{"formula": "Ba8IrPtAu2", "sg": "P2/m", "case": "(010) surface, ending in Ba2Au over Ba2Ir and, on the other side, ending in Ba2Pt over Ba2Au", "xc": "r2SCAN", "avg. surface energy γ_s [J/m^2]": 0.49, "tensile surface stress averaged over both faces and all in-plane directions [N/m]": 0.2}
{"formula": "AgCl6LiMn", "sg": "#163", "xc": "r2SCAN+U", "energy above the convex hull [meV/atom]": 33, "calculated density [g cm⁻³]": 3.30}
{"formula": "Pt(001) deposited on corundum-type In2O3(0001)", "xc": "r2SCAN+rVV10", "remark": "this method failed a lab check: a work of adhesion's change between two substrates", "work of separation [J/m^2]": 1.86, "min(W_sep, 2γ_metal) [J/m^2]": 1.86, "contact angle [°]": 105}
{"formula": "F5HK6", "sg": "#12", "xc": "r2SCAN", "hole effective mass at 5° from [10−1] [m_0]": 20, "effective hole mass parallel to b [m_0]": 23, "hole effective mass at 5° from [101] [m_0]": 29}
{"formula": "Ag4Ho3Sn4(100)", "sg": "#71", "case": "outermost layer Ag4Ho3Sn4, subsurface Ag4Ho3Sn4", "xc": "r2SCAN", "surface formation energy [J/m^2]": 1.21}
{"formula": "IrSc6Sn2", "sg": "#189", "xc": "r2SCAN", "N(E_F) with SOC [per eV per atom]": 0.69}
{"formula": "PdCo2PtIn2", "sg": "P3m1", "xc": "PBEsol+DMFT", "remark": "doubtful: the cells may differ in a second way, such as a distortion that only some of them made, so their differences needn't come from the stated change", "maximum PM-phase persistent d-shell moment [μ_B]": 1.294, "maximum short-time (τ = 0) d-shell moment [μ_B]": 1.728, "mass enhancement factor": 4.427}
{"formula": "MnPd4W", "sg": "#123", "xc": "PET-OMat-S (machine-learned potential)", "remark": "not the ground state", "bulk modulus K [GPa]": 116}
{"formula": "monolayer Bi2Se3 on Ta(110)", "xc": "r2SCAN+rVV10 with HSE06 band edges", "remark": "the sheet didn't stay whole; this method failed a lab check: a barrier's change between two contacts, against spectra", "hole Schottky barrier [eV]": 1.331}
{"formula": "La4N2S3", "sg": "#58", "xc": "r2SCAN", "specific heat at constant volume at 298 K [J g⁻¹ K⁻¹]": 0.297}
{"formula": "YCu5O4", "sg": "C2/c", "xc": "r2SCAN+rVV10", "net magnetization [μB per atom]": 0.00}
{"formula": "Ge2KNa3Zn2", "sg": "#6", "xc": "r2SCAN", "interband transition threshold [eV]": 0.47, "α_s (opaque sample) [%]": 58, "daylight transmittance of a 10 nm film [%]": 21, "hyperbolic spectral bandwidth Δ(ħω) [eV]": 0.00, "average imaginary part of the interband relative permittivity (800–2500 nm)": 2.8}
{"formula": "AlCa3N", "sg": "#221", "xc": "PBEsol", "frequency of the lowest Γ-point optical mode (negative values denote imaginary frequencies) [cm^-1]": 151.0, "electron-phonon coupling strength λ": 0.290, "electron mean free path at room temperature [nm]": 5.477}
{"formula": "Fe4Mn9O24", "sg": "#8", "xc": "r2SCAN+U", "effective hole mass parallel to b [m_0]": 1.6, "m_h* along c [m_0]": 2.6}
{"formula": "AsPo2", "sg": "#14", "xc": "r2SCAN+rVV10", "bulk modulus K [GPa]": 21}
{"formula": "Co2Cr3N", "sg": "#213", "xc": "r2SCAN", "modulus of rigidity [GPa]": 108, "E [GPa]": 268, "negative ratio of transverse to axial strain": 0.25, "calculated density [g cm⁻³]": 7.34, "incompressibility K [GPa]": 176, "universal anisotropy index A^U": 0.14}
{"formula": "YVGe3", "sg": "P63/mmc", "xc": "r2SCAN", "theoretical E_g [eV]": 0.00}
{"formula": "Fe3Mn2Pd(010)", "sg": "#12", "case": "5.3 Å slab", "xc": "r2SCAN", "net magnetization [μB per atom]": 2.83}
{"formula": "K2SbTe4Y", "sg": "#10", "xc": "r2SCAN+rVV10", "m_e* (DOS) [m_0]": 0.33, "conduction band effective density of states N_c at room temperature [cm^-3]": 4.7e+18, "CB1–CB2 separation [eV]": 0.62, "effective hole mass [m_0]": 0.91, "hole DOS mass m_dh [m_0]": 2.3, "effective DOS N_v (T = 300 K) [cm^-3]": 8.7e+19}
{"formula": "Al3RhY", "sg": "#62", "xc": "r2SCAN", "Y-4d N(E_F) per eV per Y atom": 0.74, "Rh-4d N(E_F) per eV per Rh atom": 0.36, "Al-3p N(E_F) per eV per Al atom": 0.27}
{"formula": "chalcopyrite MgN2Si", "xc": "B1WC", "theoretical minimum direct band gap [eV]": 4.856, "experimental value": "MgN2Si (Pna21): smallest direct gap = 6.35 eV (film, optical transmittance)"}
{"formula": "A-type O3Pr2", "sg": "#164", "xc": "PBEsol", "formation energy from the elements [eV atom⁻¹]": -3.35, "experimental value": "formation enthalpy = -1823 kJ/mol (A-type)"}
{"formula": "Mg2ZnRuO6", "sg": "R3", "xc": "r2SCAN", "bulk modulus K [GPa]": 144}
{"formula": "TlCdGeBr5", "sg": "C2/c", "xc": "r2SCAN+rVV10", "energy above the convex hull [meV/atom]": 79, "E_coh [eV atom⁻¹]": 2.68, "calculated density [g cm⁻³]": 4.97, "spin-orbit-corrected formation energy per atom [eV atom⁻¹]": -0.757}